Calculated properties

## Ca1 La1 P1 Te1 [R3m, No. 160]
r²SCAN results
lowest zone-center optical phonon frequency (negative if imaginary): 93.01 1/cm
linear CTE α_avg (300 K): 11.39 ppm/°C
CTE perpendicular to c at 300 K: 11.02 ppm/°C
c-axis coefficient of thermal expansion (CTE) at 300 K: 12.15 ppm/°C
overall Grueneisen parameter (T = 300 K): 1.397
molar heat capacity at constant pressure and 300 K: 96.52 J/(mol K)

## Ag3 Ga1 [P6̄m2, No. 187]
PET-OMAD-S (machine-learned potential) results
lowest zone-center optical phonon frequency (negative if imaginary): 47.16 1/cm
linear CTE α_avg (300 K): 17.44 ppm/°C
CTE perpendicular to c at 300 K: -3.763 ppm/°C
c-axis coefficient of thermal expansion (CTE) at 300 K: 59.86 ppm/°C
overall Grueneisen parameter (T = 300 K): 2.189
molar heat capacity at constant pressure and 300 K: 100.80 J/(mol K)

## half-Heusler TaCoSn [F4̄3m, No. 216]
r²SCAN results
lowest zone-center optical phonon frequency (negative if imaginary): 183.1 1/cm
linear CTE α_avg (300 K): 6.566 ppm/°C
overall Grueneisen parameter (T = 300 K): 1.595
molar heat capacity at constant pressure and 300 K: 70.23 J/(mol K)
entropy S at T = 298.15 K: 92.07 J/(mol K)

## Al1 O1 Sc3 [Pm3̄m, No. 221]
PET-OMAD-S (machine-learned potential) results
lowest zone-center optical phonon frequency (negative if imaginary): 229.8 1/cm
linear CTE α_avg (300 K): 12.09 ppm/°C
overall Grueneisen parameter (T = 300 K): 1.620
molar heat capacity at constant pressure and 300 K: 109.20 J/(mol K)
entropy S at T = 298.15 K: 115.50 J/(mol K)

## AgTlTe [Pnma]
PET-OMAD-S (machine-learned potential) results
lowest zone-center optical phonon frequency (negative if imaginary): 23.35 1/cm
linear CTE α_avg (300 K): 15.66 ppm/°C
overall Grueneisen parameter (T = 300 K): 1.317
molar heat capacity at constant pressure and 300 K: 75.33 J/(mol K)
entropy S at T = 298.15 K: 172.20 J/(mol K)
experiment: standard entropy = 168.8 J/(mol K) (298 K, EMF)

## L21 TiPd₂In
GGA-PBEsol results
lowest zone-center optical phonon frequency (negative if imaginary): 86.76 1/cm
linear CTE α_avg (300 K): 13.61 ppm/°C
overall Grueneisen parameter (T = 300 K): 2.632
molar heat capacity at constant pressure and 300 K: 101.40 J/(mol K)
entropy S at T = 298.15 K: 165.72 J/(mol K)

## hafnium dioxide (HfO₂) [P4₂/nmc, No. 137], pressure: 7.5 GPa
r²SCAN results
lowest zone-center optical phonon frequency (negative if imaginary): 114.9 1/cm
linear CTE α_avg (300 K): 7.766 ppm/°C
CTE perpendicular to c at 300 K: 6.818 ppm/°C
c-axis coefficient of thermal expansion (CTE) at 300 K: 9.661 ppm/°C
overall Grueneisen parameter (T = 300 K): 1.936
molar heat capacity at constant pressure and 300 K: 56.01 J/(mol K)
experiment: HfO2 (P21/c) at ambient pressure: linear thermal expansion coefficient = 5.27 10⁻⁶/K (295 K, compiled room-temperature measurements); HfO2 (monoclinic, P21/c) at ambient pressure: linear thermal expansion coefficient = 6.4 10⁻⁶/K (ceramic, mean up to the upper temperature), linear thermal expansion coefficient = 6.3 10⁻⁶/K (298 to 1773 K); HfO2 (phase not stated) at ambient pressure: heat capacity = 60.25 J/(mol K) (298.15 K)

## Al2 Cu1 W1 [P4/mmm, No. 123]
GGA-PBEsol results
lowest zone-center optical phonon frequency (negative if imaginary): 148.6 1/cm
linear CTE α_avg (300 K): 9.492 ppm/°C
overall Grueneisen parameter (T = 300 K): 1.769
molar heat capacity at constant pressure and 300 K: 92.96 J/(mol K)
entropy S at T = 298.15 K: 118.32 J/(mol K)